Simulation summary

Calculations on the IrRuY2(102) surface (P4/mmm) with DFT-r2SCAN (remark: on (102), next to Ru and Y) yield a r2SCAN final-state (FS) energy of CH4 split into neighbouring adsorbates of -1.52 eV.

With DFT-HSE06, we obtain for ScCuBaS3 (Cmcm) a calculated direct band gap of 1.99 eV and a calculated E_g (with SOC) of 1.76 eV. In experiments on ScCuBaS3 (Cmcm), the band gap is 2.06 eV (powder, diffuse reflection spectroscopy).

Calculations on NbGeO4 (Cmmm) (-1% equibiaxial strain in (001)) with PET-OMAD-S (machine-learned potential) yield an atomic volume of 10 Å^3/atom.

With r2SCAN+rVV10, we obtain for C8H8CoN4O2S2 (P21/c) a formation energy per atom of -0.1 eV/atom.